{"compound": "MgPd3B", "space_group": "Pnma", "method": "r2SCAN", "bulk modulus [GPa]": 149}
{"compound": "GaF3·3H2O", "space_group": "R3m", "method": "r2SCAN+rVV10", "average volume per atom [A^3/atom]": 9}
{"compound": "NH4ScAs2O7", "space_group": "P2_1/c", "system": "Mg replacing Sc (Mg_Sc)", "method": "DD-RSH-CAM", "remark": "further charges may be stable; The perfect crystal gains by a distortion that a defect or a carrier set off in another calculation, so it is probably unstable at 0 K, and these numbers are for the undistorted form", "charge-state transition level (0/−) referenced to the VBM [eV]": 3.00, "charge-state transition level (0/−) under the CBM [eV]": 5.52}
{"compound": "ScZr2FeCu2Al3", "space_group": "Amm2", "method": "r2SCAN", "remark": "metallic, and in good metals electrons carry most of the heat", "Pugh ratio (K/G)": 2.05, "longitudinal wave velocity [km/s]": 5.93, "transverse wave speed cT [km/s]": 3.23, "average sound speed v_avg [km/s]": 3.60, "Debye temperature TD [K]": 421, "κ_min [W m⁻¹ K⁻¹]": 1.1}
{"compound": "Er(IO3)3·2H2O", "space_group": "P-1", "method": "r2SCAN+rVV10", "shear modulus G [GPa]": 22.4, "Young's modulus [GPa]": 56.9, "negative ratio of transverse to axial strain": 0.27, "theoretical density [g/cm3]": 5.23, "bulk modulus of elasticity [GPa]": 39.8, "universal anisotropy index A^U": 0.64}
{"compound": "CsRbAuP", "space_group": "P2_1/m", "system": "Ba replacing Rb (Ba_Rb), 1 in every 8 substituted", "method": "LDA", "remark": "doubtful: it includes the strain energy of another functional's geometry", "substitution energy E_sub [eV]": -0.3}
{"compound": "TiGaAl2", "space_group": "I4/mmm", "method": "r2SCAN", "ε1 at 633 nm": 16, "ε″(633 nm)": 21}
{"compound": "Sc3Rh2Cu", "space_group": "P4/mmm", "method": "r2SCAN", "remark": "metallic, and in good metals electrons carry most of the heat", "Pugh ratio (K/G)": 2.39, "longitudinal wave velocity [km/s]": 5.44, "transverse wave speed cT [km/s]": 2.82, "average sound speed v_avg [km/s]": 3.16, "Debye temperature TD [K]": 368, "κ_min [W m⁻¹ K⁻¹]": 0.94}
{"compound": "CdHgZn5Se7", "space_group": "R3m", "method": "PBEsol", "remark": "doubtful: the gap is so narrow that the bands may be inverted", "orientationally averaged effective hole mass (harmonic average) [m₀]": 0.169}
{"compound": "SrCaLi2Sn2", "space_group": "P-3m1", "method": "PET-OMAD-S (machine-learned potential)", "average volume per atom [A^3/atom]": 26}
{"compound": "Rb4OI2", "space_group": "I4/mmm", "system": "(001) surface", "method": "r2SCAN", "surface energy [J m-2]": 0.1}
{"compound": "ZnPSeS2", "space_group": "C2/m", "method": "r2SCAN+rVV10", "⟨q_Bader⟩(Zn) [e]": 0.97, "⟨q_Bader⟩(P) [e]": 0.98, "⟨q_Bader⟩(Se) [e]": -0.42, "⟨q_Bader⟩(S) [e]": -0.76}
{"compound": "Na2CaUSe4", "space_group": "P2/m", "method": "r2SCAN+rVV10", "E_coh [eV/atom]": 4.38, "theoretical density [g/cm3]": 5.14}
{"compound": "CrMn2Fe5", "space_group": "I4/mmm", "method": "r2SCAN + SOC", "MAE density [MJ/m³]": 1.04, "magnetocrystalline anisotropy (MCA) [meV per magnetic atom]": 0.080, "anisotropy field [T]": 1.4, "magnetic hardness parameter": 0.60, "BH_max limit [kJ/m³]": 730, "total spin magnetisation (μ₀M_spin) [T]": 1.92}
{"compound": "Ti3Au4Al", "space_group": "I4/mmm", "method": "r2SCAN", "CIELAB lightness": 75, "redness (a*)": 2, "colour coordinate b*": 6, "colour coordinate C* (CIELAB)": 6}
{"compound": "K7CaGd2B15O30", "space_group": "R32", "method": "r2SCAN", "calculated minimum direct energy gap [eV]": 4.87}
{"compound": "Co3RhSn3Ge3Te6(10-11)", "space_group": "R3", "system": "NM calculation", "method": "r2SCAN", "remark": "may be polar", "surface energy [J m-2]": 0.7}
{"compound": "BaCaZnBi2", "space_group": "Cmc2_1", "system": "T/K = 600", "method": "r2SCAN+rVV10", "a-axis lattice thermal conductivity of a single 100 nm grain [W m⁻¹ K⁻¹]": 0.85, "grain-interior phonon thermal conductivity parallel to b at 100 nm grain size [W m⁻¹ K⁻¹]": 0.66, "single-grain lattice thermal conductivity κl (c axis, 100 nm grain) [W m⁻¹ K⁻¹]": 0.51}
{"compound": "SnHfSiGeO7", "space_group": "P1", "method": "r2SCAN", "enthalpy of formation [eV/atom]": -2.5}
{"compound": "Y(TeO3)F", "space_group": "P2_1/m", "method": "r2SCAN", "electron band mass [m₀]": 1.50}
{"compound": "ε-FeSi-type nickel monosilicide", "system": "under uniaxial strain of -2.4% in the [111] direction", "method": "HSEsol", "calculated E_gap [eV]": 0.0, "lab value": "unstrained NiSi (Pnma): band gap 0 eV (a metal, no gap)"}
{"compound": "ScHf2NbC4", "space_group": "P2/m", "method": "r2SCAN", "mean atoms-in-molecules (AIM) basin volume for Sc [Å^3]": 8.8, "mean atoms-in-molecules (AIM) basin volume for Hf [Å^3]": 11.0, "mean atoms-in-molecules (AIM) basin volume for Nb [Å^3]": 11.2, "mean atoms-in-molecules (AIM) basin volume for C [Å^3]": 13.7}
{"compound": "Li2Al", "space_group": "Immm", "method": "r2SCAN", "average volume per atom [A^3/atom]": 17}
{"compound": "MgCuIn", "space_group": "Pnma", "method": "r2SCAN", "absorption cross section per particle volume (C_abs/V) for a small sphere immersed in water, 400 to 700 nm [μm²/μm³]": 18, "absorption cross section per particle volume (C_abs/V) for a small sphere immersed in water, 700 to 1350 nm [μm²/μm³]": 2.9}
{"compound": "Sr2YIn3", "space_group": "Cmmm", "method": "r2SCAN", "mean atoms-in-molecules (AIM) basin volume for Sr [Å^3]": 21.3, "mean atoms-in-molecules (AIM) basin volume for Y [Å^3]": 19.6, "mean atoms-in-molecules (AIM) basin volume for In [Å^3]": 40.9}
{"compound": "TiTaNb2", "space_group": "P4/mmm", "method": "r2SCAN", "minimum tantalum–niobium bond distance d_min [Å]": 2.85, "minimum titanium–niobium bond distance d_min [Å]": 2.85}
{"compound": "WPdNi2Ge2", "space_group": "P4mm", "system": "+1.12% shear strain between [110] and [001]", "method": "r2SCAN", "density of electronic states g(E) within roughly 0.2 eV on either side of the Fermi level [states/eV per atom]": 0.750, "strain energy Es [meV atom⁻¹]": 0.285, "τ [GPa]": 0.604}
{"compound": "Cu3Sn", "space_group": "Pm-3m", "method": "r2SCAN", "density of states at the Fermi level [per eV per atom]": 0.27}
{"compound": "ZrPd3", "space_group": "Pm-3m", "system": "on the lattice of TiPd3", "method": "optB86b-vdW", "minimum optical phonon frequency ω_min at the Γ point (imaginary modes negative) [cm⁻¹]": 167.0}
{"compound": "NaAl(PO4)F", "space_group": "C2/c", "system": "holes", "method": "r2SCAN + SOC", "maximum power factor per unit relaxation time (PF/τ) at 300 K [×10¹⁰ W/(m K² s)]": 10, "maximum power factor per unit relaxation time (PF/τ) at 600 K [×10¹⁰ W/(m K² s)]": 18, "maximum power factor per unit relaxation time (PF/τ) at 900 K [×10¹⁰ W/(m K² s)]": 21}
{"compound": "HfAl3–GaN(000-1) interface", "method": "r2SCAN with HSE06 band edges", "remark": "this method failed its lab check", "barrier height ΦBn [eV]": 0.42, "barrier height ΦBp [eV]": 2.73}
{"compound": "Sc4RhPt2Zn", "space_group": "R-3m", "system": "(01-12) surface, ending in 2 Sc over 2 Pt", "method": "r2SCAN", "work function φ [eV]": 2.7}